Computed values

DFT-HSE06 run on In2GeSiO6 (No. 163) finished: volume per atom = 14.0 A^3/atom
PET-OMAD-S (machine-learned potential) run on ordered Cd0.5Hg0.5Te (No. 160) finished: VRH shear modulus G = 10.51 GPa, Young's modulus (Voigt–Reuss–Hill average) = 28.93 GPa, elastic stiffness constant C11 = 57.62 GPa, elastic stiffness constant C12 = 31.96 GPa, elastic stiffness constant C13 = 27.37 GPa, elastic stiffness constant C33 = 60.81 GPa
DFT-HSE06 run on NaTa3O8 (No. 82) finished: calculated bandgap = 4.47 eV
DFT-r2SCAN run on Sr2CuH6 (No. 139) finished: enthalpy of formation = -0.42 eV/atom
RPBE run on ordered Si0.5Ge0.5 (No. 166) finished: calculated direct band gap = 0.385 eV
r2SCAN+rVV10 run on PbThF6 (No. 31) finished: enthalpy of formation = -3.80 eV/atom
DFT-r2SCAN run on Sn3GeSi2N8 (No. 6), (100)-plane biaxial strain: -0.75% finished: distance from Ge to its farthest first-shell neighbor = 1.878 Å, out-of-plane strain ε_⊥ for the (100) orientation = 0.537 %
r2SCAN+rVV10 run on Ti2WS8 (No. 11) finished: enthalpy of formation = -1.07 eV/atom
DFT-PBEsol run on NiRhBe2 (No. 225) finished: smallest principal value of the phonon-limited resistivity tensor at 300 K = 3.81 micro-ohm cm, electrical resistivity anisotropy ratio (max/min) = 1.00, ρ_ph(77 K) from Ziman's resistivity formula = 0.39 micro-ohm cm, relative temperature coefficient of the electron-phonon resistivity, d(ln ρ)/dT, at 300 K = 0.42 % per K, Drude transport lifetime τ_tr at T = 300 K = 30.1 fs, Drude plasma frequency ω_p from PBEsol = 6.53 eV
r2SCAN+rVV10 run on GeF2 (I-4) finished: magnetic moment = 0.00 Bohr magnetons per atom
WC run on sodium oxide (Na2O) (No. 225), at 15 GPa finished: electron band mass = 0.36 m0
DFT-r2SCAN run on SrReO4Cl (No. 31) finished: calculated bandgap = 3.73 eV
DFT-r2SCAN run on HfNbC2 (No. 123) finished: lowest zone-center optical phonon frequency (negative if imaginary) = 188.3 cm-1, ρ_ab (phonon-limited, 300 K) = 28.34 micro-ohm cm, phonon contribution to the c-axis resistivity at 300 K = 17.37 micro-ohm cm, electron-phonon coupling constant λ = 0.762, mean free path of electrons at 300 K = 4.945 nm
DFT-PBE run on rock-salt SrO (Fm-3m) finished: electron band mass = 0.53 m0 [measured: electron mass = 0.77 m_e (polaron, Hall mobility)]
DFT-PBEsol run on cesium hexachlorogermanate (Cs2GeCl6) (No. 225) finished: lowest zone-center optical phonon frequency (negative if imaginary) = 50.04 cm-1
DFT-r2SCAN run on calcium magnesium silicide (CaMgSi) (No. 62) finished: D_calc = 1.95 g/cm³, cohesive energy = 3.18 eV/atom
DFT-HSE06 run on GaSn2Br5 (No. 2) finished: calculated direct band gap = 3.16 eV
DFT (LDA) run on fcc silver, at 15 GPa finished: DOS near E_F (about ±0.2 eV) = 0.246 states/eV per atom, Fermi-surface average of v_F = 14.65 10⁵ m/s, Drude plasma energy ħω_p averaged over directions = 9.595 eV, directionally averaged resistivity–mean free path product = 7.891 10⁻¹⁶ Ω m² [measured: Ag (Fm-3m) at ambient pressure: plasma energy = 9.1 eV (Drude, interband term separate)]
DFT-r2SCAN run on RuB (P-6m2), (11-22) surface finished: work function φ = 4.37 eV
DFT-PBE run on MgZn2O3 (No. 156), uniaxial strain ε = +1.5% along [0001] finished: calculated bandgap = 1.29 eV [measured: MgZn2O3 (alloy, P63mc): band gap = 3.99 eV (film, optical transmission)]
DFT-PBEsol run on platinum(II) sulfide (PtS) (No. 131), at 10 GPa (remark: doubtful) finished: mean linear expansion coefficient α at 300 K = 1.213 ppm/°C, linear thermal expansivity normal to the c-axis at 300 K = -0.191 ppm/°C
DFT-HSE06 run on FrSbPo2 (R-3m) finished: calculated bandgap = 0.43 eV
DFT-PBE run on Nb2OC (Imm2), neutral Nb vacancy (next to 4 C and 2 O), 36-atom cell (remark: doubtful: the moment doesn't fit the electron count, so bands are partly filled on this k-mesh) finished: calculated E_gap (HOMO-LUMO) = 0.000 eV
AM05 run on CsCl-type cesium iodide finished: calculated bandgap = 3.84 eV [measured: optical gap = 5.88 eV (9 K, three-photon spectroscopy)]
r2SCAN+U run on Pr2NiCrO6 (No. 14) finished: D_calc = 6.95 g/cm³, decomposition energy (negative if stable) = -10 meV/atom
DFT-r2SCAN run on Rb3Co2H9 (No. 164) finished: magnetic moment = 0.00 Bohr magnetons per atom
DFT (LDA) run on TiFeSn (No. 216) (remark: doubtful: it includes the strain energy of another functional's geometry) finished: enthalpy of formation = -0.13 eV/atom
GFN1-xTB (tight binding) run on Al2GaP2As (No. 119) finished: volume per atom = 21.8 A^3/atom
r2SCAN+rVV10 run on K4CdZnPb2 (No. 12) finished: volume per atom = 36.4 A^3/atom
DFT-r2SCAN run on fluorite cadmium fluoride (No. 225), (001)-plane biaxial strain: +2.4% finished: D_calc = 6.149 g/cm³, mean distance to the closest neighbouring atom = 2.364 Å, d_min(F–first shell) = 2.364 Å, distance from F to its farthest first-shell neighbor = 2.364 Å, out-of-plane strain ε_⊥ for the (001) orientation = -1.790 % [measured: unstrained CdF2 (Fm-3m): density = 6.33 g/cm³ (298 K)]
DFT-r2SCAN run on Lu3Ru9Ga2B4 (P6/mmm) finished: D_calc = 10.53 g/cm³, cohesive energy = 6.02 eV/atom, density of states at the Fermi energy = 0.82 per eV per atom
DFT-HSE06 run on lonsdaleite silicon, uniaxial strain ε = +0.5% along [11-20] finished: calculated bandgap = 0.92 eV [measured: unstrained Si (4-layer polytype, P63/mmc): band gap = 1.2 eV (optical transmission)]